formula & symmetry & system & method & result & expt. \\
\hline
RbNaMn2P2 & P4/nmm & - & r²SCAN+rVV10 & volume 21.2 Å³/atom & - \\
BSiW & Pnma & - & DFT-r2SCAN & density 10.39 g/cm³; cohesive energy 6.31 eV/atom; states at Fermi level 0.357 per eV per atom & - \\
Hg$_{2}$NaSr & Amm2 & - & DFT-r2SCAN & width of the clear window above the lowest plasmon 0.00 eV; width of the hyperbolic range of photon energy 0.00 eV; chroma C* 17; lightness L* 83; redness a* 1; yellowness b* 17 & - \\
LuIr3B2 & P6/mmm & - & SCAN & volume 12.7 Å³/atom & - \\
AlF$_{6}$KLi$_{2}$ & R$\bar{3}$ & - & DFT-r2SCAN & volume 13.0 Å³/atom & - \\
AgMgZnF7 & P1 & - & DFT-r2SCAN & density 3.58 g/cm³; energy above competing phases 30 meV/atom; cohesive energy 3.59 eV/atom & - \\
SSeW & R3m & free-standing 2D crystal, 1 layer & PET-OMat-S+D3(BJ) (machine-learned potential) & cleavage energy 0.54 J/m2 & - \\
CsCuS & Cmcm & - & DFT-HSE06 & theoretical band gap 2.70 eV & - \\
CsBrF6 & R-3 & - & DFT-r2SCAN & Fröhlich coupling α of the electrons 13; Fröhlich coupling α of the holes 15.56; mean energy of the longitudinal polar phonons 32 meV; electronic permittivity behind the polarons 2.37; static permittivity behind the polarons 6.4 & - \\
zinc-blende AlSb & - & +3.6% shear strain between [001] and [110] & DFT-PBEsol & bulk modulus 54 GPa & unstrained AlSb (F-43m): bulk modulus = 59 GPa (polycrystal, 298 K) \\
BCoV & Pnma & - & DFT-r2SCAN & net moment 0.15 μB/atom & - \\
Cs4CdP2 & R-3m & - & r²SCAN+rVV10 & energy of formation -0.47 eV/atom & - \\
AlNaO$_{2}$ & Pbca & - & r²SCAN, of the electrons alone, at long wavelengths & refractive index 1.590; birefringence 0.001 & AlNaO2 (Pna21): refractive index = 1.566 (at 589 nm) \\
In2Sn17 & P1 & - & DFT-HSE06 & theoretical least direct gap 1.07 eV & - \\
CsAcGeTe4 & P21 & - & r²SCAN+rVV10 & density 5.58 g/cm³; energy above competing phases 4 meV/atom; cohesive energy 3.75 eV/atom & - \\
ILi$_{3}$S$_{3}$Ti & Pm & - & r²SCAN+rVV10 & density 3.16 g/cm³; energy above competing phases 74 meV/atom; cohesive energy 4.00 eV/atom & - \\
B$_{12}$Mg$_{3}$V$_{5}$ & P$\bar{6}$m2 & - & DFT-r2SCAN & density 4.07 g/cm³; energy above competing phases 25 meV/atom; cohesive energy 5.73 eV/atom; states at Fermi level 0.37 per eV per atom & - \\
Cs$_{5}$F$_{11}$Pb$_{3}$ & Ima2 & - & DFT-HSE06 & theoretical least direct gap 5.03 eV & - \\
K2SnF6 & P-3m1 & - & DFT-r2SCAN & electronic permittivity 2.06; lowest optical vibration at Γ -23 cm⁻¹; highest vibration at Γ, with the longitudinal shift 600 cm⁻¹ & - \\
hexagonal close-packed Lu & - & - & LAK & density of states within about 0.2 eV of the Fermi level 1.534 states/eV per atom; mean Fermi velocity 3.283 10⁵ m/s & - \\
sphalerite-type CdTe & - & - & DFT (LDA) & volume 33.6 Å³/atom & volume = 34.01 Å³/atom (diffraction) \\
Sb$_{2}$Ta & C2/m & on the lattice of TaAs2 & DFT-PBEsol & density of states within about 0.2 eV of the Fermi level 0.141 states/eV per atom & - \\
AlPb & P4/mmm & - & DFT-PBE & volume 25.3 Å³/atom & - \\
CuSr & Cmcm & - & phonons alone in r²SCAN, at 300 K & mean free path of electrons at 300 K in r2SCAN 12.2 nm & - \\
K$_{3}$NbSe$_{4}$ & Pnma & - & r²SCAN+rVV10 & energy of formation -1.31 eV/atom & - \\
F$_{3}$KV & Pm$\bar{3}$m & on the lattice of KMgF3 & MACE-MPA-0+D3(BJ) (machine-learned potential) & lowest optical phonon at the zone centre (negative if imaginary) 144.9 cm⁻¹ & - \\
Al$_{2}$LiRh & Fm$\bar{3}$m & wavelength: 633, thickness: 10 & DFT-PBEsol & least plasma energy over polarisations 7.18 eV; ratio of the second-greatest to the greatest of the three principal plasma energies 1; reflectance at 633 nm 64 %; plasmonic quality −ε1/ε2 at 633 nm 1.38; lightness L* 68; redness a* 20 & - \\
Ge$_{2}$Si$_{3}$ & C2/m & boron incorporated on the silicon sublattice (site 2 of 3), 8.33% B & GFN1-xTB (tight binding) & theoretical widest gap near the Fermi level 0.251 eV; theoretical gap between filled and empty levels 0.000 eV & - \\
Sb$_{2}$Se$_{2}$Te & R3m & free-standing 2D crystal, 2 layers & PBE+D3(BJ) & cleavage energy 0.48 J/m2 & - \\
MoReS$_{4}$ & C2/m & free-standing 2D crystal, 2 layers & PBE+D3(BJ) & cleavage energy 0.60 J/m2 & - \\
Hf2TiSi3 & P-3m1 & - & DFT-PBEsol & density 7.680 g/cm³; mean distance to the nearest neighbour 2.584 Å; lattice constant a 3.778 Å; lattice constant c 8.554 Å; mean distance from the Si site to its 6 nearest neighbours 2.607 Å & - \\
Li$_{2}$MnOS & I2$_{1}$2$_{1}$2$_{1}$ & - & DFT-r2SCAN & largest atomic moment 3.79 μB; magnetisation 0.00 T; lead of parallel spins over the best other order -183 meV per magnetic atom & - \\